{"compound": "Cu3 F7 Na1", "space_group": "C2/c", "method": "r2SCAN+U", "zz component of the Na electric-field-gradient tensor in its principal axis system [×10²¹ V/m²]": 0.73, "η of the EFG at Na": 0.91, "unsigned quadrupole coupling constant (QCC) of Na [MHz]": 1.85, "highest Na NQR frequency [MHz]": 1.04}
{"compound": "B2 O6 Ti1 Zn1", "space_group": "P2_1/c", "method": "r2SCAN with HSE06 band edges", "remark": "only lower bounds", "p-type pinning energy E_pin(p) − E_VBM [eV]": 1.99, "depth of the n-type pinning level below EC [eV]": 0.05}
{"compound": "La4 P1 Te3", "space_group": "Cmmm", "method": "r2SCAN+rVV10", "average Bader volume per La atom [Å³]": 24.2, "average Bader volume per P atom [Å³]": 33.9, "average Bader volume per Te atom [Å³]": 42.4}
{"compound": "scandium molybdate", "space_group": "Pbcn", "system": "Zr substitutional on Sc", "method": "r2SCAN with HSE06 band edges", "remark": "further charges may be stable", "number of unpaired electrons in the +1 charge state": 0.00, "number of unpaired electrons in the 0 charge state": 1}
{"compound": "Ga1 Ti9 Zn2", "space_group": "P4/mmm", "method": "DFT-r2SCAN", "ρλ along the worst axis [×10⁻¹⁶ Ω m²]": 19.3}
{"compound": "Cd1 Mg2 Te3", "space_group": "Cc", "method": "r2SCAN+rVV10 and r2SCAN", "Raman shift of the strongest line [cm⁻¹]": 50, "% of total integrated Raman intensity in the dominant peak": 26, "scattering efficiency per unit path length and solid angle of the strongest Raman peak [×10⁻⁹ per cm per sr]": 110, "spectrally integrated Raman efficiency (all bands) [×10⁻⁹ per cm per sr]": 420, "directionally averaged high-frequency permittivity": 5.64}
{"compound": "Ba(OH)Br", "space_group": "Pnma", "method": "DFT-r2SCAN", "unsigned quadrupole coupling constant (QCC) of O [MHz]": 8.41, "highest O NQR frequency [MHz]": 2.52, "zz component of the H electric-field-gradient tensor in its principal axis system [×10²¹ V/m²]": 4.59, "η of the EFG at H": 0.00, "unsigned quadrupole coupling constant (QCC) of H [MHz]": 0.317, "highest H NQR frequency [MHz]": 0.238}
{"compound": "aluminum nitride", "space_group": "R3m", "system": "ε_[0001] = +0.8%, uniaxial", "method": "DFT-r2SCAN", "volume per atom [Å³ per atom]": 10.5, "measured": "unstrained AlN (P63mc): volume = 10.43 Å³/atom (diffraction)"}